DFT (r2SCAN) run on AlZnLa₃S₇ [P6₃, No. 173] finished: powder d = 2.62 pm/V, largest d with pump and harmonic polarised alike = 3.00 pm/V, Miller ratio = 0.019 pm/V
r²SCAN shifted to the HSE06 gap run on Pr3NS3 [Pnma] (remark: 4f levels left out) finished: calculated onset above band gap = 0.61 eV, onset of direct absorption at 10 per μm = 3.17 eV, direct absorption at 589 nm = 0.00 per μm, efficiency of an ideal solar cell 0.5 μm thick by direct absorption = 9.4 %
DFT (PBEsol) run on Co₄Fe₃Si [I4/mmm, No. 139] finished: transverse speed of sound in a polycrystal = 3.336 km/s, elastic Debye temperature = 503.1 K
DFT (r2SCAN) run on ScRbO₂ [P6₃/mmc, No. 194], uniaxial strain ε = +2% along [1-100] finished: volume = 14.8 Å³ per atom; vs measured: unstrained ScRbO2 (P63/mmc): volume = 14.63 Å³/atom (diffraction)
MS-PBEl run on Mg₄P₂O [I4/mmm, No. 139] finished: volume = 15.8 Å³ per atom
r²SCAN+rVV10 run on C₁₀H₁₀Br₂N₆O₂Zn [P2₁/m, No. 11] finished: energy above hull = 192 meV/atom, cohesive energy = 4.77 eV/atom, density = 2.27 g/cm³
DFT (r2SCAN) run on Ca2Cu2Ag [C2/c] finished: field gradient Vzz (Ca) = 1.53 ×10²¹ V/m², field gradient's asymmetry (Ca) = 0.52, quadrupole coupling size (Ca) = 1.51 MHz, highest NQR line (Ca) = 0.314 MHz, field gradient Vzz (Cu) = 5.09 ×10²¹ V/m², field gradient's asymmetry (Cu) = 0.53
DFT (r2SCAN) run on AlSrGeH [P3m1, No. 156] finished: refractive indices for light polarised (across c) = 3.507, refractive indices for light polarised (along c) = 3.092
r²SCAN+U+rVV10 run on TiO₅S (0 0 1) surface [P4/n, No. 85] finished: surface ionization energy = 9.34 eV
DFT (r2SCAN) run on Ho2RuZn3 [R-3m], (10-17) surface finished: work function = 3.31 eV
r²SCAN+rVV10 run on NpSe₂BrCl [P-1, No. 2] finished: quadrupole coupling size (Cl) = 7.62 MHz, highest NQR line (Cl) = 4.37 MHz
r²SCAN+rVV10 run on β-WP₂(010)/cubic InAs(100) interface finished: shortest distance across = 2.26 Å, interface dipole = 0.03 eV
r²SCAN with HSE06 band edges run on RbHfF5 [Cmce], Ta on Hf's site finished: zero phonon line (hole capture at charge 0) = 6.37 eV, relaxation energy (hole capture at charge 0) = 1.71 eV, mean phonon energy (hole capture at charge 0) = 57 meV, lower bound on the Huang Rhys factor (hole capture at charge 0) = 29.8, classical barrier to nonradiative capture (hole capture at charge 0) = 3.17 eV, emission peak if radiative (hole capture at charge 0) = 4.66 eV
r²SCAN+rVV10 run on MnTaO₂F₄ [P4/mmm, No. 123], (1,1) superlattice finished: magnetic moment = 0.48 μB per atom
DFT (r2SCAN) run on ZrRhB4 [Pbam] finished: states at the Fermi level per eV per atom of its element (Zr 4d) = 0.55, states at the Fermi level per eV per atom of its element (Rh 4d) = 0.63, states at the Fermi level per eV per atom of its element (B 2p) = 0.13
r²SCAN+D3(BJ)-ATM run on SnCdCs₂TeSe₃ [P2₁, No. 4] finished: electron effective mass = 0.92 electron masses
hybrid DFT (HSE06) run on InLa₃O₆ [Cmc2₁, No. 36], interstitial La (Laᵢ) finished: transition level above valence band (+3/+1) = 3.00 eV, transition level below conduction band (+3/+1) = 1.27 eV
DFT (r2SCAN) run on La2Pt4SnGe3 [P-4m2] finished: unscreened plasma energy of free electrons = 4.57 eV, least unscreened plasma energy over polarisations = 3.06 eV, lowest plasmon = 13.46 eV, plasmonic quality −ε1/ε2 at 633 nm = 0.16, sunlight absorbed by an opaque piece = 43 %, daylight through a 10 nm film = 34 %
DFT (r2SCAN) run on BaAuZn11 [C2/m] finished: plasma frequency = 5.18 eV, rms Fermi velocity = 7.36 ×10⁵ m/s, resistivity times mean free path = 14.7 ×10⁻¹⁶ Ω m², lowest plasma frequency = 4.08 eV, highest plasma frequency = 6.30 eV, resistivity times mean free path along best axis = 11.0 ×10⁻¹⁶ Ω m²
PBEsol+DMFT run on NiNbSi₂ [P4/nmm, No. 129] finished: largest lasting moment of a d shell in the paramagnet = 0.148 μB, largest instantaneous moment of a d shell = 1.718 μB, mass enhancement of the quasiparticles = 1.299
HSEsol run on LaKTe₂ [R-3m, No. 166] finished: calculated band gap = 2.15 eV
MACE-MPA-0 (machine-learned potential) run on MgCd₃O [Pm-3m, No. 221] finished: shear modulus (Hill average) = 80.55 GPa, Young's modulus (Hill average) = 208.9 GPa, elastic constant C11 = 386.9 GPa, elastic constant C12 = 63.89 GPa, elastic constant C44 = 48.52 GPa, Poisson's ratio (Hill average) = 0.297
DFT (r2SCAN) run on ScNi2Ga on AlGaAs2(001) finished: interface energy = 0.05 J/m²
DFT (r2SCAN) run on Zn₄AgSr₂Si₃ [P-4m2, No. 115] finished: interband ε2 (3 eV) = 18, interband ε2 (5 eV) = 6.6